Within r²SCAN, cubic ReO₃ is found to have an energy above hull of 0.0 meV/atom, a cohesive energy of 5.78 eV/atom, a states at Fermi level of 0.21 per eV per atom, an unenhanced Sommerfeld coefficient of 1.96 mJ/(mol K²), a density of 7.40 g/cm³ and a formation energy with spin-orbit coupling of -1.752 eV/atom. In experiments on ReO3 (Pm-3m), the Sommerfeld coefficient is 2.8 mJ/(mol K²) (below 4 K, by quasi-adiabatic calorimetry, on a single crystal), the density is 7.43 g/cm³ and the formation enthalpy is -605 kJ/mol (298 K).